GGA-PBEsol predicts that antifluorite lithium oxide has a density of 2.063 g/cm³, a mean distance to the nearest neighbour of 1.984 Å, a lattice constant a of 4.582 Å and a mean distance from the Li site to its 4 nearest neighbours of 1.984 Å. In experiments on Li2O (Fm-3m), the density is 2010 kg/m³, or 2.01 g/cm³ (298 K, theoretical density) and a = 4.61 Å (fluorite).

r2SCAN meta-GGA gives Be<sub>2</sub>Li<sub>2</sub>SbAs (space group P-4m2) a magnetic moment of 0.0 μB per atom.

vdW-DF-cx predicts that a sheet of zirconium molybdate (space group P-3m1) (3 layers) has a cleavage energy of 0.5 J/m².

HSE06 hybrid DFT predicts that BaGeP<sub>2</sub>Se<sub>6</sub> (space group P2<sub>1</sub>) has a calculated band gap of 2.8 eV.

GGA-PBEsol predicts that dolomite (MgCaC<sub>2</sub>O<sub>6</sub>) (at 8 GPa) has a lowest optical phonon at the zone centre (negative if imaginary) of 129.3 cm⁻¹.

r2SCAN meta-GGA gives Fe<sub>2</sub>TbBaO<sub>5</sub> (space group Pmma) a volume of 13 Å³ per atom.

HSE06 hybrid DFT predicts that Cu6SnWSe8 (space group F-43m) has a calculated least direct gap of 1.06 eV.

PBE+D3(BJ) predicts that GaTlSeTe (space group P-6m2) (-3% biaxial strain in the (0001) plane) has an energy relative to the unstrained cell of 13.13 meV/atom and a mean in-plane stress, positive in tension of -2.319 GPa.

r2SCAN meta-GGA predicts that Rb4WRe2O12 (space group C2) (remark: without LO-TO splitting) has a highest zone-center phonon of 1004 cm⁻¹.

GGA-PBE gives NbHfYO<sub>6</sub> (space group P-1) a magnetic moment of 0.0 μB per atom.

r2SCAN+rVV10 predicts that SnRbS<sub>4</sub> (space group P2<sub>1</sub>/c) has a formation energy of -0.7 eV per atom.

vdW-DF3-opt2 gives TaBaS<sub>3</sub> (space group P6<sub>3</sub>/mmc) a formation energy of -1.6 eV per atom.

VASP (PBE+U) gives Ca in 700 nm of Ga16In20N36, doped to 1e17 cm⁻³ a level above the valence edge of 0.4833 eV, an open-circuit voltage of 1.01 V, a solar efficiency of 7.76 % and a log10 of the dark current of -16.8 A/cm².

r2SCAN+rVV10 predicts that RbCs<sub>3</sub>Te<sub>4</sub> (space group Pmc2<sub>1</sub>) has a volume of 43 Å³ per atom.

r2SCAN+rVV10 gives PtPdI<sub>4</sub> (space group C2/c) a density of 7.04 g/cm³, an energy above competing phases of 28 meV/atom and a cohesive energy of 2.92 eV/atom.

a fit to the RPA's screening (on r2SCAN's bands) gives Sr3P2N3 (space group Cmce) an inverse range of the screening of 1.27 Å⁻¹.

GGA-PBEsol predicts that InGaP<sub>2</sub> (space group P3m1) has a volume of 23 Å³ per atom.

GGA-PBE predicts that lanthanum tantalate (space group I4<sub>1</sub>/amd) has a density of 6.31 g/cm³, an energy above competing phases of 54 meV/atom and a cohesive energy of 7.33 eV/atom.

GGA-PBEsol predicts that AlScN<sub>2</sub> (space group P3m1) (+2.4% biaxial strain in the (0001) plane) (remark: without LO-TO splitting) has a highest zone-center phonon of 640 cm⁻¹.

r2SCAN meta-GGA predicts that ZnTe (space group P6422) has a calculated band gap of 1.0 eV. Experiment gives ZnTe (cubic, F-43m) a band gap of 2.25 eV (300 K).

GGA-PBEsol gives B<sub>3</sub>N<sub>2</sub>As (space group I-4m2) (-0.8% biaxial strain in the (001) plane) a bulk modulus of 267 GPa.

PBE+D3(BJ) predicts that Ga<sub>2</sub>SeS (space group P6<sub>3</sub>mc) has a lowest optical phonon at the zone centre (negative if imaginary) of 20.15 cm⁻¹.

r2SCAN meta-GGA gives BeBaGeO<sub>4</sub> (space group Cm) a volume of 14 Å³ per atom.

PBEsol against the same mixture predicts that strontium azide (space group Fddd) (compare: mixture) has an energy in PBEsol above the mixture of its competing phases of 4 meV per atom.

r2SCAN meta-GGA gives PdBaLi<sub>6</sub> (space group Immm) a density of 2.50 g/cm³, an energy above competing phases of 52 meV/atom, a cohesive energy of 2.05 eV/atom and a states at Fermi level of 0.50 per eV per atom.

DD-RSH-CAM with spin-orbit coupling gives radium azide (space group I422) a calculated band gap of 7.2 eV.

GGA-PBEsol gives zinc silicon nitride (space group R-3m) a lowest optical phonon at the zone centre (negative if imaginary) of 96.19 cm⁻¹, a mean electronic relative permittivity of 6.739, a long-wavelength refractive index (mean over directions) of 2.596 and a birefringence (extraordinary less ordinary index) of 0.160. In the lab, ZnSiN2 (Pna21) shows a refractive index of 2.205 (film, at 676.4 nm, along c, TE max guided mode, assumed to be n_z).

r2SCAN meta-GGA gives Ni2MnIn (space group Fm-3m) a largest atomic moment of 3.85 μB, a magnetisation of 1.03 T, a size of the spin polarisation at Fermi level of 58 % and a lead of parallel spins over the best other order of 31 meV per magnetic atom. As measured, Ni2MnIn (Fm-3m) has an ordered moment of 3.7 μB (for Mn, 15 K, XMCD) and a saturation moment per atom of 1.1 μB (powder, ground-state spontaneous magnetisation).

GGA-PBE gives Ru<sub>6</sub>SrAs<sub>4</sub> (space group P-6m2) a bulk modulus of 184 GPa.

MACE-MPA-0+D3(BJ) (machine-learned potential) gives a sheet of BiSbI<sub>6</sub> (space group P312) (1 layer) a cleavage energy of 0.2 J/m².

r2SCANh gives TiAlCsO<sub>4</sub> (space group F-43m) a magnetic moment of 0.0 μB per atom.

GGA-PBEsol gives Ni2Ga3 (space group P-3m1) (+1% biaxial strain in the (0001) plane) a phonon-limited resistivity at 300 K of 8 μΩ cm.